Compound  Space group  Case  measured  Theory  Remark  Result
Cu3AsSe4  Amm2  -  Cu3AsSe4 (I-42m): band gap = 0.88 eV (298 K)  PBEsol+D3(BJ)  -  theoretical energy gap 0.00 eV
orthorhombic tin zinc oxide Sn₃ZnO₄  Amm2  -  -  LDA  -  directionally averaged hole effective mass (harmonic mean) 0.676 m₀
monoclinic intermetallic Sc₂Zr₃Fe₂  C2/m  at T = 600 K  -  r2SCAN  metallic, and in good metals electrons carry most of the heat; the lattice part leaves out scattering by electrons, so may be too high  a-axis lattice thermal conductivity 2.4 W/(m K); lattice thermal conductivity along [010] 3.4 W/(m K); κph ∥ c 2.7 W/(m K)
rhombohedral potassium yttrium iron oxide KY₂FeO₆  R3̄  -  -  PBEsol  -  lowest zone-center optical phonon frequency (negative if imaginary) 96.21 cm^-1
IrSb  P63/mmc  -  -  r2SCAN  -  D(EF) 0.45 per eV per atom
tetragonal sodium aluminum germanide NaAlGe  P4/nmm  (100) face, top layer NaAlGe, then NaAlGe  -  r2SCAN  -  E_surf 0.61 J m-2
orthorhombic intermetallic BaCuGa₃  Cmcm  -  -  r2SCAN  -  cell volume per atom 21.2 Å3/atom
tetragonal magnesium cadmium oxide MgCd₄O₅  I4̄  single Cd ↔ Mg site swap, charge: 0  -  r2SCAN  -  defect formation energy E_form of a closely spaced antisite pair 0.11 eV
TiAl3-type Pt₃V  -  -  saturation moment per atom = 0.025 μB (4.2 K, high-field magnetization to 150 kOe)  HSE06  -  magnetic moment 0.31 μB/atom
tetragonal intermetallic TiRhPdIn  I4̄m2  -  -  r2SCAN  metallic, and in good metals electrons carry most of the heat  K/μ 3.23; longitudinal sound velocity 5.06 km/s; transverse acoustic velocity 2.37 km/s; average sound speed v_avg 2.67 km/s; T_Debye 316 K; minimum lattice contribution to the thermal conductivity 0.86 W/(m K)
rhombohedral intermetallic ZrMo₂Fe₉  R3̄m  -  -  r2SCAN  -  shortest Fe–Fe bond length 2.38 Å; Mo–Fe nearest-neighbor distance 2.74 Å; Zr–Fe nearest-neighbor distance 2.79 Å
orthorhombic calcium indium antimonide Ca₅In₂Sb₆  Pbam  -  -  r2SCAN+rVV10 and r2SCAN  -  Fröhlich α (electrons) 0.377; electron-polaron binding energy Eb 8.2 meV; polaron-renormalized electron effective mass 0.31 m₀; αh 0.529; polaron binding energy Ep (holes) 11 meV; effective mass of the hole polaron 0.47 m₀
CaC2-type LuC2  I4/mmm  -  a = 3.563, c = 5.964 Å (diffraction)  vdW-DF3-opt2  -  lattice parameter a 3.539 Å; c-axis lattice parameter 6.023 Å
Sr2Cu2NpSe5  C2/m  -  -  r2SCAN+rVV10  -  spacing between the uppermost valence band and the next one of like spin 0.01 eV
cubic intermetallic CeV₂Al₂₀  Fd3̄m  -  -  r2SCAN  -  ε″ (interband, 3 eV) 19; ε″ (interband, 5 eV) 9.0
cubic intermetallic CrRu₃  Pm3̄m  with the lattice vectors of CrCo₃  -  r2SCAN+SOC  -  average DOS within approximately ±0.2 eV of the Fermi level 0.777 states/eV per atom; largest atomic spin magnetic moment 0.091 μ_B; maximum absolute m_orb over all atomic sites 0.001 μ_B